Simulation summary

crystal & space group & system & theory & remark & result & observed \\
\hline
Al$_{5}$P$_{3}$BiSb & No. 160 & shear strain of +5.4% between the [1$\bar{1}$00] and [0001] directions & PET-MAD-S 1.6 (machine-learned potential) & - & frequency of the lowest Γ-point optical mode (negative values denote imaginary frequencies) 34.09 1/cm & - \\
AlPd$_{2}$La & No. 166 & - & DFT-r2SCAN & - & frequency of the lowest Γ-point optical mode (negative values denote imaginary frequencies) 87.31 1/cm & - \\
SnSi$_{2}$ & No. 119 & - & DFT-PBEsol & - & frequency of the lowest Γ-point optical mode (negative values denote imaginary frequencies) 61.24 1/cm & - \\
Y2ZnSb & Amm2 & - & DFT-PBEsol & - & frequency of the lowest Γ-point optical mode (negative values denote imaginary frequencies) 78.50 1/cm; λ$_{e}$-ph 0.284; electronic mean free path ℓ at room temperature 4.907 nm & - \\
HfGeO$_{4}$ & No. 113 & - & DFT-PBEsol & - & frequency of the lowest Γ-point optical mode (negative values denote imaginary frequencies) 85.26 1/cm; one-third of the trace of the high-frequency dielectric tensor 4.795; n$_{∞}$ (orientational average) 2.190; optical anisotropy Δn (n$_{e}$ − n$_{o}$) 0.120 & - \\
Na2PtI6 & R-3 & -1.5% uniaxial strain along [11-20] & PET-OMat-S+D3(BJ) (machine-learned potential) & - & frequency of the lowest Γ-point optical mode (negative values denote imaginary frequencies) 38.03 1/cm & - \\
Al$_{3}$NP$_{2}$ & No. 186 & - & DFT-PBEsol & - & frequency of the lowest Γ-point optical mode (negative values denote imaginary frequencies) 56.73 1/cm & - \\
orthorhombic TaLaO$_{4}$ & - & - & DFT-PBEsol & - & frequency of the lowest Γ-point optical mode (negative values denote imaginary frequencies) 55.46 1/cm & - \\
HgCu5 & P-62m & - & DFT-HSE06 & - & frequency of the lowest Γ-point optical mode (negative values denote imaginary frequencies) 89.51 1/cm & - \\
Sr2PtZn & Amm2 & - & DFT-PBEsol & - & frequency of the lowest Γ-point optical mode (negative values denote imaginary frequencies) 76.32 1/cm; λ$_{e}$-ph 0.237; electronic mean free path ℓ at room temperature 10.29 nm & - \\
BeNaAs & No. 129 & - & PBEsol+D3(BJ) & - & frequency of the lowest Γ-point optical mode (negative values denote imaginary frequencies) 105.0 1/cm & - \\
InCu$_{4}$La & No. 216 & - & WC & - & frequency of the lowest Γ-point optical mode (negative values denote imaginary frequencies) 102.5 1/cm & - \\
GaAlAu$_{4}$Mg$_{2}$Ca$_{2}$ & No. 21 & ε$_{biax}$ = -3% in the (010) plane & DFT-r2SCAN & - & frequency of the lowest Γ-point optical mode (negative values denote imaginary frequencies) 37.45 1/cm & - \\
Sr$_{4}$TeSe$_{3}$ & No. 47 & - & DFT-PBEsol & - & frequency of the lowest Γ-point optical mode (negative values denote imaginary frequencies) 57.47 1/cm; one-third of the trace of the high-frequency dielectric tensor 5.630; n$_{∞}$ (orientational average) 2.373 & - \\
Sr$_{2}$SbBr & No. 123 & - & MACE-MPA-0 (machine-learned potential) & - & frequency of the lowest Γ-point optical mode (negative values denote imaginary frequencies) 42.51 1/cm & - \\
ZnCu$_{2}$SiSe$_{2}$Te$_{2}$ & No. 42 & under uniaxial strain of -2% in the [001] direction & DFT-r2SCAN & - & frequency of the lowest Γ-point optical mode (negative values denote imaginary frequencies) 55.48 1/cm & - \\
Sr$_{4}$LiB$_{3}$N$_{6}$ & No. 229 & - & DFT-PBEsol & doubtful: two programs disagree under PBEsol & frequency of the lowest Γ-point optical mode (negative values denote imaginary frequencies) 52.35 1/cm & - \\
Cd4Zn2Se5Te & P3m1 & - & DFT-PBEsol & - & frequency of the lowest Γ-point optical mode (negative values denote imaginary frequencies) 21.51 1/cm & - \\
TaAgCl$_{6}$ & No. 148 & ε$_{biax}$ = -0.75% in the (0001) plane & DFT-r2SCAN & - & frequency of the lowest Γ-point optical mode (negative values denote imaginary frequencies) 49.51 1/cm & - \\
NiCrBaAs$_{2}$ & No. 119 & +3.6% biaxial strain in (100), no Poisson relaxation & DFT-PBEsol & - & frequency of the lowest Γ-point optical mode (negative values denote imaginary frequencies) 70.71 1/cm & - \\
LiSrP & P-6m2 & - & DFT (LDA) & - & frequency of the lowest Γ-point optical mode (negative values denote imaginary frequencies) 134.8 1/cm & - \\
Al$_{3}$BN$_{2}$P$_{2}$ & No. 115 & - & PET-OMAD-S+D3(BJ) (machine-learned potential) & - & frequency of the lowest Γ-point optical mode (negative values denote imaginary frequencies) 155.8 1/cm; lattice thermal conductivity (κ$_{xx}$ + κ$_{yy}$ + κ$_{zz}$)/3 at room temperature 106.7 W/m-K; in-plane (⊥ c) lattice thermal conductivity at room temperature 120.6 W/m-K; c-axis component of the lattice thermal conductivity tensor at room temperature 79.01 W/m-K; mean phonon thermal conductivity κ$_{ph}$ at room temperature, excluding phonon-isotope scattering 107.7 W/m-K & - \\
OsNaCsO$_{4}$ & No. 82 & ε$_{biax}$ = -0.5% in the (100) plane & DFT-PBEsol & - & frequency of the lowest Γ-point optical mode (negative values denote imaginary frequencies) 70.20 1/cm & - \\
Hf2IrCu & Fm-3m & on the lattice of Hf2FeCu & PET-OMat-S (machine-learned potential) & - & frequency of the lowest Γ-point optical mode (negative values denote imaginary frequencies) 89.37 1/cm & - \\
Li$_{2}$O & No. 225 & under uniaxial strain of +1.5% in the [001] direction & r2SCAN+D4 & - & frequency of the lowest Γ-point optical mode (negative values denote imaginary frequencies) 454.6 1/cm; one-third of the trace of the high-frequency dielectric tensor 2.737; n$_{∞}$ (orientational average) 1.654; optical anisotropy Δn (n$_{e}$ − n$_{o}$) -0.001 & unstrained Li2O (Fm-3m): electronic permittivity = 2.68 (infrared reflectivity), refractive index = 1.644 (at 589 nm, handbook value) \\
TiZr5 & C2/m & - & HISS & doubtful: it relaxed to a cell whose proportions differ from the given one's by over 8% & frequency of the lowest Γ-point optical mode (negative values denote imaginary frequencies) -125.8 1/cm & - \\
In2Sb2SeSTe4 & P2/m & on the lattice of Bi2Sb2SeSTe4 & rVV10 & - & frequency of the lowest Γ-point optical mode (negative values denote imaginary frequencies) -57.88 1/cm & - \\
Ga$_{7}$AlAs$_{7}$Bi & No. 160 & - & PET-MAD-S 1.6+D3(BJ) (machine-learned potential) & metallic, and in good metals electrons carry most of the heat; the lattice part leaves out scattering by electrons, so may be too high & frequency of the lowest Γ-point optical mode (negative values denote imaginary frequencies) 27.03 1/cm; lattice thermal conductivity (κ$_{xx}$ + κ$_{yy}$ + κ$_{zz}$)/3 at room temperature 13.34 W/m-K; in-plane (⊥ c) lattice thermal conductivity at room temperature 16.85 W/m-K; c-axis component of the lattice thermal conductivity tensor at room temperature 6.305 W/m-K; mean phonon thermal conductivity κ$_{ph}$ at room temperature, excluding phonon-isotope scattering 13.55 W/m-K & - \\
LuLiC$_{2}$O$_{6}$ & No. 148 & ε = +2.4% along [0001], all other strain components zero & r2SCAN+D4 & - & frequency of the lowest Γ-point optical mode (negative values denote imaginary frequencies) 96.06 1/cm; one-third of the trace of the high-frequency dielectric tensor 2.857; n$_{∞}$ (orientational average) 1.690; optical anisotropy Δn (n$_{e}$ − n$_{o}$) -0.210 & - \\
2H-TaSe$_{2}$ & - & - & r2SCAN+D3(BJ) & - & frequency of the lowest Γ-point optical mode (negative values denote imaginary frequencies) 17.68 1/cm & - \\
TiAg$_{2}$BeS$_{4}$ & No. 121 & ε = -3% along [100], all other strain components zero & DFT-HSE06 & - & frequency of the lowest Γ-point optical mode (negative values denote imaginary frequencies) 49.80 1/cm & - \\
Ga$_{4}$Ag$_{2}$Ca & No. 139 & - & DFT-PBEsol & - & frequency of the lowest Γ-point optical mode (negative values denote imaginary frequencies) -56.67 1/cm & - \\